DFT-HSE06 run on Ce3As2N2 [C2/m, no. 12] finished: theoretical smallest direct band-gap energy Eg,dir = 0.89 eV, theoretical band gap including spin-orbit coupling = 0.65 eV
DFT-HSE06 run on CaSnO3 [Pnma] finished: theoretical smallest direct band-gap energy Eg,dir = 4.28 eV
DFT-HSE06 run on barium lanthanum gold selenide BaLaAuSe3 [Cmcm, no. 63] finished: theoretical smallest direct band-gap energy Eg,dir = 2.25 eV, theoretical band gap including spin-orbit coupling = 2.04 eV, theoretical minimum vertical band gap in the presence of SOC = 2.16 eV
DFT-HSE06 run on Rb4(O2)2Cl [P2/m, no. 10] finished: theoretical smallest direct band-gap energy Eg,dir = 1.78 eV
DFT-HSE06 run on C3H12N12O3 [P-1, no. 2] finished: theoretical smallest direct band-gap energy Eg,dir = 4.58 eV, theoretical band gap including spin-orbit coupling = 4.49 eV
DFT-HSE06 run on cesium silver titanium selenide CsAg3TiSe4 [P-43m, no. 215] finished: theoretical smallest direct band-gap energy Eg,dir = 2.81 eV, theoretical band gap including spin-orbit coupling = 2.09 eV
GW (G0W0 from r2SCAN) run on scandium titanium oxide Sc2TiO5 [Cmc21, no. 36] finished: theoretical smallest direct band-gap energy Eg,dir = 5.56 eV, quasi-particle pole strength at the valence band top = 0.76, quasiparticle renormalization factor Z at the CBM = 0.74
DFT-HSE06 run on thallium chromium selenide Tl3CrSe3 [P21/m, no. 11] finished: theoretical smallest direct band-gap energy Eg,dir = 0.81 eV
DFT-HSE06 run on strontium calcium fluoride Sr2CaF6 [Immm, no. 71] finished: theoretical smallest direct band-gap energy Eg,dir = 9.15 eV, theoretical band gap including spin-orbit coupling = 9.07 eV
DFT-HSE06 run on NiCr2GeO6 [R3, no. 146] finished: theoretical smallest direct band-gap energy Eg,dir = 4.42 eV
DFT-HSE06 run on sodium plutonium sulfide NaPuS2 [R-3m, no. 166] finished: theoretical smallest direct band-gap energy Eg,dir = 2.32 eV
DFT-HSE06 run on barium magnesium oxide BaMg2O3 [C2/m, no. 12] finished: theoretical smallest direct band-gap energy Eg,dir = 3.92 eV
DFT-HSE06 run on sodium samarium terbium selenide Na2SmTbSe4 [P2/m, no. 10] (remark: 4f levels left out) finished: theoretical smallest direct band-gap energy Eg,dir = 2.55 eV
DFT-HSE06 run on Lu3Mg2VS8 [R-3m] finished: theoretical smallest direct band-gap energy Eg,dir = 2.14 eV
DFT-HSE06 run on ytterbium tungsten nitride YbWN3 [C2/c, no. 15] finished: theoretical smallest direct band-gap energy Eg,dir = 2.90 eV
r2SCAN+U+rVV10 run on cadmium cobalt chloride Cd3CoCl8 [R-3m, no. 166] finished: theoretical smallest direct band-gap energy Eg,dir = 3.35 eV
DFT-HSE06 run on Na2SrUTe4 [I-4m2] finished: theoretical smallest direct band-gap energy Eg,dir = 1.50 eV
DFT-HSE06 run on potassium terbium yttrium telluride K2TbYTe4 [P2/m, no. 10] (remark: 4f levels left out) finished: theoretical smallest direct band-gap energy Eg,dir = 1.93 eV, theoretical band gap including spin-orbit coupling = 1.63 eV, theoretical minimum vertical band gap in the presence of SOC = 1.63 eV
r2SCAN+U run on nickel gallium oxide NiGaO3 [R3, no. 146] finished: theoretical smallest direct band-gap energy Eg,dir = 0.92 eV
DFT-HSE06 run on C6H4Cl4GaNSTe [P-1, no. 2] finished: theoretical smallest direct band-gap energy Eg,dir = 1.79 eV, theoretical band gap including spin-orbit coupling = 1.57 eV, theoretical minimum vertical band gap in the presence of SOC = 1.78 eV
DFT-HSE06 run on corundum-type Mg4Ta2O9 [P-3c1] finished: theoretical smallest direct band-gap energy Eg,dir = 6.03 eV
HSE06+D3 run on PtSiSb [Pbca, no. 61] finished: theoretical smallest direct band-gap energy Eg,dir = 0.64 eV, ρ_calc = 10.37 g/cm^3, energy relative to competing phases = -30 meV per atom
DFT-HSE06 run on BaSO4 [Pnma, no. 62] finished: theoretical smallest direct band-gap energy Eg,dir = 8.13 eV, theoretical band gap including spin-orbit coupling = 8.06 eV, ρ_calc = 4.39 g/cm^3, energy relative to competing phases = -153 meV per atom; vs lab value: density 4.48 g/cm³ (barite, 299 K, X-ray)
DFT-HSE06 run on lead cadmium cobalt oxide PbCdCoO4 [Imma, no. 74] finished: theoretical smallest direct band-gap energy Eg,dir = 0.98 eV, theoretical band gap including spin-orbit coupling = 0.93 eV
DFT-r2SCAN run on K2PbHgF8 [P2/m] finished: theoretical smallest direct band-gap energy Eg,dir = 3.46 eV, theoretical band gap including spin-orbit coupling = 3.19 eV
DFT-HSE06 run on rubidium potassium rhenium oxide RbKRe2O8 [C2/m, no. 12] finished: theoretical smallest direct band-gap energy Eg,dir = 5.99 eV, theoretical band gap including spin-orbit coupling = 5.88 eV, theoretical minimum vertical band gap in the presence of SOC = 5.97 eV
r2SCAN+rVV10 run on BiCrBPTe6 [P1, no. 1] finished: theoretical smallest direct band-gap energy Eg,dir = 0.76 eV
DFT-HSE06 run on sodium copper telluride NaCu3Te2 [R-3m, no. 166] finished: theoretical smallest direct band-gap energy Eg,dir = 1.04 eV, theoretical band gap including spin-orbit coupling = 0.77 eV, theoretical minimum vertical band gap in the presence of SOC = 0.77 eV
revPBE+D3 run on orthorhombic AgNbO3 [Pbcm, no. 57] finished: theoretical smallest direct band-gap energy Eg,dir = 1.84 eV; vs lab value: band gap 2.8 eV (polycrystal, UV-vis absorption)
GW (G0W0 from r2SCAN) run on Y2(SO4)3 [R-3c] finished: theoretical smallest direct band-gap energy Eg,dir = 9.43 eV, quasi-particle pole strength at the valence band top = 0.80, quasiparticle renormalization factor Z at the CBM = 0.88, theoretical band gap including spin-orbit coupling = 9.42 eV, theoretical minimum vertical band gap in the presence of SOC = 9.42 eV
DFT-HSE06 run on thallium indium aluminum bromide TlInAl2Br8 [R-3, no. 148] finished: theoretical smallest direct band-gap energy Eg,dir = 4.45 eV, theoretical band gap including spin-orbit coupling = 4.00 eV, theoretical minimum vertical band gap in the presence of SOC = 4.00 eV
DFT-r2SCAN run on potassium silver tin fluoride K2AgSnF8 [P-1, no. 2] finished: theoretical smallest direct band-gap energy Eg,dir = 1.35 eV, theoretical band gap including spin-orbit coupling = 1.29 eV